* PrMgSi2 (I4_1/amd, No. 141): r²SCAN ΔH_f -0.58 eV per atom
* Nb2Cr (I4/mmm, No. 139): r²SCAN interband imaginary permittivity ε″ at 3 eV 24, interband imaginary permittivity ε″ at 5 eV 16
* Nd3InS6 (Pnnm, No. 58): r²SCAN high-frequency dielectric constant ε_∞ 7.40, ionic dielectric constant 15.7, refraction index 2.72, birefringence 0.077, sub-bandgap reflectance 0.214, electronic dipole polarizability 37.5 Å³ per formula unit
* La2CoNiCu2Si4 (P4mm, No. 99), ε_biax = +3% in the (110) plane: WC (remark: doubtful) D(E) averaged from about 0.2 eV below to about 0.2 eV above E_F 0.572 states/eV per atom
* Heusler Mn2VGa (Fm-3m): MACE-MPA-0 (a learned potential that was trained on PBE), at its own relaxed structure and not DFT's ΔH_f -0.24 eV per atom
* In2Ga2AlAs5 (R3m): GW (G₀W₀@HSE06) calculated energy band gap 1.07 eV
* B0.4C0.24N0.36:H glass (50 at.% H, ρ = 1.810 g/cm³): r²SCAN+rVV10 (remark: a learned potential made the glass; the glass is under strong stress; this method failed its lab check; its conductivities tend to be low) κ_AF at 600 K 1.34 W m-1 K-1
* PdSe2 (Pa-3): r²SCAN (remark: doubtful: differences from other cells or methods may come from unequal k-meshes, smearings or other settings) Voigt–Reuss–Hill shear modulus 15.56 GPa, Young's modulus (Voigt–Reuss–Hill average) 44.18 GPa, C11 99.50 GPa, C12 87.06 GPa, C44 28.25 GPa
* HfSe2.25S0.75 (P2_1/m, No. 11), configurationally random alloy: HSE calculated band gap including spin-orbit coupling 1.16 eV, calculated E_g^dir 1.54 eV, calculated bowing constant of the band gap 0.45 eV
* GeSe(100) with a GeAsSe(001) overlayer: r²SCAN+rVV10 work of separation 0.29 J/m², minimum interfacial distance 3.29 Å, interface dipole barrier -0.02 eV
* pseudobrookite-type Ga2TiO5: r²SCAN α_e 3.34, polaron binding energy E_pol (electron) 249 meV, electron-polaron mass m_pol 3.6 m_e, Fröhlich coupling constant α for holes 3.24, hole polaron binding energy 241 meV, average energy of the polar longitudinal-optic modes 71 meV
* Ge3TeSe2 (P3m1, No. 156): HSE06 with spin–orbit coupling intrinsic carrier concentration at 300 K 3.9e+14 cm⁻³, intrinsic carrier concentration at 600 K 2.2e+17 cm⁻³, intrinsic carrier concentration at 900 K 2.5e+18 cm⁻³
* Sc2H2BrCl3 (P3m1, No. 156): r²SCAN+rVV10 centroid of the occupied Cl 3p PDOS (E_VBM = 0) -2.99 eV
* Zr3S4Te2 (P3m1, No. 156): DFT-LDA calculated energy band gap 0.00 eV
* Zr2Ni4ZnAl (P-3m1, No. 164): SevenNet-0 (machine-learned potential) Voigt–Reuss–Hill shear modulus 35.95 GPa, Young's modulus (Voigt–Reuss–Hill average) 99.98 GPa, C11 194.8 GPa, C12 131.1 GPa, C13 122.2 GPa, C33 231.9 GPa
* ScRhGa3 (Pm-3m, No. 221): r²SCAN n(Ga 4p) per atom summed over filled states 2.1, normalized first moment of the occupied Ga 4p projected density of states about E_F -3.78 eV
* Te–Se glass (79 at.% Te and 21 at.% Se): r²SCAN+rVV10 (remark: a learned potential made the glass; this method failed its lab check; its conductivities tend to be low) κ_AF at 100 K 0.141 W m-1 K-1, κ_AF at 150 K 0.146 W m-1 K-1, κ_AF at 200 K 0.148 W m-1 K-1, κ_AF at 250 K 0.149 W m-1 K-1, κ_AF at 400 K 0.150 W m-1 K-1, κ_AF at 500 K 0.150 W m-1 K-1
* pachnolite (NaCaAlF6·H2O): r²SCAN n(F 2p) per atom summed over filled states 5.7, centroid of the occupied F 2p PDOS (E_VBM = 0) -1.83 eV
* Ag4PbSiS6 (Cm, No. 8): MACE-MPA-0 (machine-learned potential) V/N 24.1 Å³ per atom
* Li3In(BO3)2 (P2_1/c, No. 14): r²SCAN nearest-neighbour B–O distance 1.37 Å, nearest-neighbour Li–O distance 1.85 Å, nearest-neighbour In–O distance 2.05 Å
* Ta2Au (Fmmm, No. 69): r²SCAN Au–Au nearest-neighbor distance 2.82 Å, Ta–Ta nearest-neighbor distance 2.82 Å
* Y2Nb3Ge4 (P2_1/c, No. 14): r²SCAN average volume of yttrium atoms by Bader partitioning 15.2 Å3, average volume of niobium atoms by Bader partitioning 16.9 Å3, average volume of germanium atoms by Bader partitioning 22.1 Å3
* IrTe8I5 (P-1, No. 2): r²SCAN+rVV10 effective hole mass along a direction 22° from the a axis 0.90 m_e, hole effective mass along a direction 11° from [1−11] 1.7 m_e, hole effective mass along a direction 16° from [011] 5.9 m_e
* La6Sb3Te2Se (C2/m, No. 12): r²SCAN+rVV10 n(La 5d) per atom summed over filled states 2.1, n(La 4f) per atom summed over filled states 0.2, normalized first moment of the occupied La 4f projected density of states about E_F -2.05 eV, n(Sb 5s) per atom summed over filled states 1.5, normalized first moment of the occupied Sb 5s projected density of states about E_F -9.26 eV, n(Sb 5p) per atom summed over filled states 3.7
* BiTeOx glass (Bi:Te = 10:90): r²SCAN (remark: a learned potential made the glass) DC dielectric constant 23.461
* ScGaAl2O6 (R3, No. 146): r²SCAN theoretical density 4.65 g/cm3, cohesive energy E_c 6.20 eV per atom
* BaPdPu2S4 (Cmcm, No. 63): r²SCAN asymmetry parameter of the electric field gradient at Ba 0.38
* Ag4HfTe4 (I-42m, No. 121): r²SCAN+rVV10 electric field gradient V_zz at Hf 0.76 ×10²¹ V/m², asymmetry parameter of the electric field gradient at Hf 0.00, magnitude of the Hf quadrupole coupling constant 61.6 MHz, frequency of the uppermost Hf NQR line 13.2 MHz, electric field gradient V_zz at Te -3.84 ×10²¹ V/m², asymmetry parameter of the electric field gradient at Te 0.56
* Au4Zn3 (I4/mmm, No. 139): r²SCAN unscreened Drude ħω_p 7.65 eV, smallest principal Drude plasma energy ħω_p 7.03 eV, localised surface plasmon Q factor (−ε_1/ε_2) for 633 nm light 2.3, α_s (opaque sample) 18 %, visible light transmission (VLT) through a 10 nm film 33 %, width of the hyperbolic region 0.00 eV
* Ag2Al2TeSe3 (C2), interstitial H: r²SCAN+rVV10 with HSE06 band edges zero-phonon transition energy for electron capture by the q = 0 defect 1.35 eV, relaxation energy for electron capture in charge state 0 1.01 eV
* Na3LiSr2O4 (Cm, No. 8), ε_biax = +2% in the (100) plane: GGA-PBEsol total (electronic + ionic) dielectric constant 14.9
* GdAl2 (Fd-3m): GGA-PBEsol C33 173 GPa, C44 62.4 GPa, C66 62.4 GPa; vs measured: C44 = 64.61 GPa (4 K, measured elastic constants)